Cd4HgSe4Te (space group Imm2) by DFT-HSE06 -> lowest zone-center optical phonon frequency (negative if imaginary) 27.14 1/cm
Lu3BC3 (space group Cmcm) by DFT-r2SCAN -> second-order elastic constant C11 284 GPa, second-order elastic constant C12 54.5 GPa, second-order elastic constant C13 48.7 GPa, second-order elastic constant C22 271 GPa, second-order elastic constant C23 92.7 GPa, second-order elastic constant C33 235 GPa
NiRu5Sc6 (space group Immm) by DFT-r2SCAN -> B0 145 GPa
C16H18 (space group P21/c) by r2SCAN+rVV10 -> energy above the ground-state hull 107 meV per atom, atomisation energy per atom 4.93 eV/atom, ρ 1.21 g/cc
Se4Sn2Sr (space group Fdd2) by revPBE (remark: it relaxed far from the starting structure) -> cell length a 22.100 Å, lattice parameter b 21.883 Å, lattice parameter c 15.749 Å [lab value: a = 21.892, b = 21.893, c = 13.547 Å (293 K, diffraction, on the paper's own axes)]
Ag2LaY(110) surface (space group Fm-3m), 13.0 Å film by PET-MAD-S 1.6 (machine-learned potential) -> surface energy σ 0.88 J m-2
LaMoN3 (space group C2/c) by DFT-r2SCAN -> principal component of the electric field gradient at the molybdenum site 6.34 ×10²¹ V/m², EFG asymmetry parameter η at the Mo site 0.45, Mo NQCC (absolute value) 3.37 MHz, highest Mo NQR frequency 0.975 MHz
chalcopyrite CuInS2, at 6 GPa by DFT-HSE06 -> calculated min. direct gap 1.504 eV [lab value: CuInS2 (tetragonal, I-42d) at ambient pressure: band gap 1.5 eV (direct)]
Ba2Al4Si3As (space group P-4m2) by PET-MAD-S 1.6 (machine-learned potential) -> shear modulus (VRH average) 21.65 GPa, VRH Young's modulus 57.98 GPa, c11 88.31 GPa, c12 49.92 GPa, c13 39.91 GPa, c33 105.1 GPa
GaHfRh(10-10) surface (space group P-62m), outermost layer GaHfRh, subsurface Ga and, on the other side, outermost layer Ga, subsurface Rh by DFT-r2SCAN -> surface energy averaged over both terminations 2.03 J m-2, azimuthally averaged mean surface stress (tensile > 0) 2.4 N/m
P3Si2Sn (space group P1) by DFT-r2SCAN (remark: doubtful) -> electron band mass 0.29 m₀
Pd5Ru4 (space group I4/mmm) by DFT-r2SCAN -> calculated band gap 0.00 eV